Computed values

USbSe (P4/nmm) was studied in r2SCAN+rVV10, where its mean atomic volume equals 25.9 Å3/atom. In the lab, USbSe (P4/nmm) shows a volume of 25.20 Å³/atom (diffraction). CaSnS$_{3}$ (R-3c) was studied in DFT-r2SCAN, where its mean atomic volume equals 23.1 Å3/atom. Within DFT-r2SCAN, LiGdHg$_{22}$Cd$_{8}$S$_{32}$ (P-42m) is found to have a mean atomic volume of 25.8 Å3/atom. Within r2SCAN+rVV10, Na$_{3}$Y$_{2}$AcTe$_{6}$ (C2/m) is found to have a mean atomic volume of 32.9 Å3/atom.